DFT results

Task: estimate the DFT-r2SCAN result for AlAs(001) covered by TaSi2.
Answer: interface energy 1.83 J/m²

Q: What does r2SCAN+rVV10 give for AgLaSe2 [P-421m, No. 113]?
A: The mean Bader charge (Ag) is 0.27 e, the mean Bader charge (La) is 1.86 e and the mean Bader charge (Se) is -1.07 e.

Q: What does DFT-r2SCAN give for MgCd2HgSe4 [I-42m] (+2.4% biaxial strain in the (001) plane, other dimensions held)?
A: The lowest optical phonon at the zone centre (negative if imaginary) is 37.39 cm⁻¹.

Q: What does DFT-r2SCAN give for PtPdW [Cmcm, No. 63]?
A: The volume is 15 Å³ per atom.

Q: What does DFT-HSE06 give for the Sr vacancy in Sr2BN2F [Pnma, No. 62] (4c site (0.18, 0.25, 0.52))?
A: The transition level above valence band (-1/-2) is 0.65 eV and the transition level below conduction band (-1/-2) is 3.09 eV.

Q: What does DFT-r2SCAN give for TaZrC [P3m1, No. 156]?
A: The states at Fermi level with spin-orbit coupling is 0.56 per eV per atom and the cohesive energy with spin-orbit coupling is 7.54 eV/atom.

Q: What does r2SCAN with HSE06 band edges give for a Zr-for-Nd substitution in Bi2NdO4I [P4/mmm, No. 123] (growth conditions giving the lowest defect formation energy) (remark: further charges may be stable)?
A: The formation energy with Fermi level at valence band top (charge +1) is -1.09 eV and the formation energy with Fermi level at valence band top (charge 0) is 0.94 eV.

Q: What does anisotropic Eliashberg theory in r2SCAN give for Ba6O5 [P4/mmm, No. 123] (spin-orbit: if heavy)?
A: The superconducting temperature by anisotropic Eliashberg theory in r2SCAN, with any correction for spin-orbit coupling is 0.5 K.

Q: What does HSE06+D3 give for HfS3 [P21/m] (+1.5% uniaxial strain along [010])?
A: The computed band gap is 2.0 eV.
Measurements on unstrained HfS3 (ZrSe3 type, P21/m) find an optical gap of 2.8 eV (optical absorption).

Q: What does DFT-r2SCAN give for sodium bifluoride (NaHF2) [Pnnm, No. 58]?
A: The electron Frohlich coupling is 3.96, the electron polaron binding is 361 meV, the electron polaron mass is 1.5 m_e, the hole Frohlich coupling is 19.4 and the mean longitudinal polar phonon is 86 meV.

Q: What does DFT-r2SCAN give for B on Mg's site next to B on Mg's site in MgO [Fm-3m]?
A: The transition level above valence band (+2/0) is 2.89 eV and the transition level above valence band (0/-1) is 5.41 eV.

Task: estimate the r2SCAN+U+rVV10 result for Sn2FeO2Cl2 [C2/m, No. 12].
Answer: net moment 0.0 μB per atom

Q: What does DFT-HSE06 give for GaAsO4 [Cmcm]?
A: The volume is 11 Å³ per atom.
In experiments on GaAsO4 (P3121), the volume is 13.61 Å³/atom (173 K, diffraction).

Task: estimate the r2SCAN + spin-orbit coupling result for electrons in the conduction band of Ca2SrAs2 [P-3m1, No. 164].
Answer: Seebeck coefficient at 600 K (doping 1e+18 per cm³) -662 μV/K, Seebeck coefficient at 600 K (doping 1e+19 per cm³) -464 μV/K, Seebeck coefficient at 600 K (doping 1e+20 per cm³) -272 μV/K and Seebeck coefficient at 600 K (doping 1e+21 per cm³) -112 μV/K

Q: What does HSE06 + spin-orbit coupling give for holes in MgZnSe2 [I-42d]?
A: The Seebeck coefficient at 300 K (doping 1e+18 per cm³) is 541 μV/K, the Seebeck coefficient at 300 K (doping 1e+19 per cm³) is 345 μV/K, the Seebeck coefficient at 300 K (doping 1e+20 per cm³) is 164 μV/K and the Seebeck coefficient at 300 K (doping 1e+21 per cm³) is 54 μV/K.

Task: estimate the SevenNet-l3i5+D3(BJ) (machine-learned potential) result for sulfur trioxide (SO3) [P21/c, No. 14] (+3% [001]/[010] shear strain).
Answer: lowest optical phonon at the zone centre (negative if imaginary) 35.11 cm⁻¹

Q: What does r2SCAN+rVV10 give for Al4La [I4/mmm, No. 139]?
A: The density is 3.89 g/cm³, the energy above competing phases is 9 meV/atom, the cohesive energy is 4.22 eV/atom and the states at Fermi level is 0.50 per eV per atom.
Experimentally, it has a density of 4.08 g/cm³ (tetragonal, X-ray density).

Task: estimate the DFT-r2SCAN result for AlCoMgLa2 [P4/mmm, No. 123].
Answer: quadrupole coupling size (Mg) 4.19 MHz, highest NQR line (Mg) 1.26 MHz, field gradient Vzz (Co) -13.4 ×10²¹ V/m², field gradient's asymmetry (Co) 0.00, quadrupole coupling size (Co) 136 MHz and highest NQR line (Co) 29.1 MHz

Task: estimate the r2SCAN, at 300 K with vibrations result for disilicon dinitride oxide (Si2ON2) [Cmc21, No. 36].
Answer: volume 12 Å³ per atom
In experiments on it, the volume is 11.70 Å³/atom (diffraction).

Q: What does r2SCAN+rVV10 give for a hexagonal AlN(11-20)/trigonal La2O3(01-11) stack?
A: The work of separation is 2.28 J/m², the shortest distance across is 1.83 Å and the interface dipole is 2.06 eV.

Q: What does r2SCAN+rVV10 give for the neutral Cd vacancy in beta-cadmium indium selenide [I-4, No. 82] (Cd-rich)?
A: The defect formation energy is 3.6 eV.

Q: What does r2SCAN+rVV10 give for NaGeBr3 [R3c]?
A: The distance to the next valence band is 1.64 eV.

Task: estimate the r2SCAN+U result for Fe3Rb5O6 [I-42d, No. 122].
Answer: electron mass (in the ab plane) 0.66 m_e and electron mass (along c) 1.5 m_e

Q: What does r2SCAN+rVV10 give for the NiIrSi (001) surface [P4/nmm, No. 129] (film thickness 11.9 Å)?
A: The work function is 5.3 eV.

Q: What does DFT-HSE06 give for a Nb-for-Hf substitution in IrHfCa [P4/nmm, No. 129] (1-in-8 replacement) (remark: doubtful: it includes the strain energy of another functional's geometry)?
A: The substitution energy is 0.7 eV.

Q: What does r2SCAN+rVV10 give for a cubic InSb(100)/orthorhombic Ta3I7(001) stack?
A: The work of separation is 0.20 J/m², the shortest distance across is 3.00 Å and the interface dipole is -0.08 eV.

Q: What does r2SCAN+rVV10 give for CeNaSeS [R3m, No. 160]?
A: The electron density of states mass is 4.2 m_e, the effective density of conduction states at 300 K is 2.2e+20 per cm³, the distance to the next conduction band of its spin is 0.05 eV, the distance to the conduction bottom of the other spin is 0.20 eV, the hole mass is 32 m_e and the hole density of states mass is 22 m_e.

Q: What does r2SCAN+rVV10 give for TlAu3O6 [C2/m]?
A: The volume is 14 Å³ per atom.

Q: What does HISS+SOC give for GaZr2Sb3 [P-4m2, No. 115]?
A: The density of states within about 0.2 eV of the Fermi level is 0.279 states/eV per atom.

Task: estimate the DFT-r2SCAN result for Pt2Ni3Mo [C2/m, No. 12].
Answer: net moment 0.2 μB per atom

Task: estimate the DFT-r2SCAN result for Sr2Ca2Be3SO4F12 [P-4m2, No. 115].
Answer: volume 13 Å³ per atom

Q: What does HSEsol give for Al3Cu3NbTa [P4mm, No. 99] (-3% biaxial strain parallel to (001))?
A: The volume is 14 Å³ per atom.